Simulation summary

[r²SCAN] SrLa4Co2 (P-1): avg. Bader vol. (Sr) = 39.7 Å^3, avg. Bader vol. (La) = 39.4 Å^3, avg. Bader vol. (Co) = 21.6 Å^3
[r²SCAN] Cr4Co4Ga3 (I4/mmm): ρ_calc = 8.22 g/cm^3, cohesive energy per atom = 3.81 eV/atom, D(EF) = 0.40 per eV per atom
[r²SCAN] CuKCs2F6 (Fm-3m, No. 225): electric field gradient (EFG) Vzz at cesium nuclei = 0.00 ×10²¹ V/m², electric field gradient (EFG) Vzz at potassium nuclei = 0.007 ×10²¹ V/m², electric field gradient asymmetry η at the potassium nucleus = 0.00, size of the K NMR quadrupolar coupling CQ = 0.011 MHz, highest ν_NQR(K) = 0.005 MHz, electric field gradient (EFG) Vzz at copper nuclei = 0.00 ×10²¹ V/m²
[r²SCAN] Al3Au2Ti3 (Pmmm, No. 47): ρλ product along the least favorable axis = 43.9 ×10⁻¹⁶ Ω m²
[HSE06 + spin-orbit coupling] As2SeS2 (R-3m, No. 166), electrons as charge carriers: thermopower at 300 K for a doping level of 1e+18 cm⁻³ = -415 μV/K, thermopower at 300 K for a doping level of 1e+19 cm⁻³ = -227 μV/K, thermopower at 300 K for a doping level of 1e+20 cm⁻³ = -96 μV/K, thermopower at 300 K for a doping level of 1e+21 cm⁻³ = -64 μV/K
[r2SCAN+U] MnMgSi2O6 (C2/c, No. 15): phonon free energy Fph(50 K) = 88 meV atom⁻¹, phonon free energy Fph(100 K) = 87 meV atom⁻¹, phonon free energy Fph(200 K) = 80 meV atom⁻¹, phonon free energy Fph(298 K) = 67 meV atom⁻¹, phonon free energy Fph(600 K) = -4 meV atom⁻¹, phonon free energy Fph(1000 K) = -151 meV atom⁻¹
[r2SCAN+rVV10] TaLiFr2S4 (Fddd, No. 70): first-neighbor distance r(Ta–S) = 2.27 Å, first-neighbor distance r(Li–S) = 2.42 Å, first-neighbor distance r(Fr–S) = 3.65 Å
[r²SCAN] Pd2Au2Sn (I4/mmm): heat of formation = -0.26 eV/atom
[r²SCAN] PdKCsCl6 (P312, No. 149): r2SCAN band gap without spin-orbit coupling = 1.88 eV
[r²SCAN] AgKF2 (Pmma, No. 51): unit cell dimension a = 6.219 Å, b lattice parameter = 3.405 Å, ρ_calc = 4.715 g/cm^3, average nearest-neighbor distance ⟨dNN⟩ = 2.525 Å
[r²SCAN] Zn6TiZr2 (P6/mmm, No. 191): atomic volume = 16.4 Å3/atom
[r2SCAN+rVV10] tetragonal LaCuOS (001)/monoclinic La2Si2O7 (001) stack: work of interfacial separation = 1.01 J/m^2, shortest interatomic distance across the interface = 1.88 Å, interfacial dipole energy = 0.20 eV
[r²SCAN] Rh3NdB2 (P6/mmm, No. 191): atomic volume = 13.4 Å3/atom; vs experiment: volume = 13.33 Å³/atom (diffraction)
[r2SCAN+rVV10] Sn2NpCl8 (C2/m, No. 12): effective mass of holes within the layers = 2.5 mₑ, density of states effective mass of holes = 2.1 mₑ, valence band effective density of states Nv at 300 K = 7.5e+19 cm⁻³, E(VB) − E(VB−1) in the spin channel of the valence-band maximum = 0.13 eV, absolute energy difference between the majority- and minority-spin VBMs = 0.31 eV
[r2SCAN with HSE06 band edges] Zn5TeSe4 (I-4m2, No. 119), aluminum substitutional on zinc (Al(Zn)), 4e site, x = 0, y = 0, z = 0.4, in the growth limit that most favours the defect: formation energy with the Fermi level at midgap = -0.14 eV
[r2SCAN+rVV10] V(110) on BaO-ended BaTiO3(001) (cubic perovskite structure) (remark: the interface didn't stay intact; this method failed a lab check: a work of adhesion's change between two substrates): work of separation (WoS) = 1.15 J/m^2, Wad (capped at 2γ_metal) = 1.15 J/m^2, contact angle θ = 127 degrees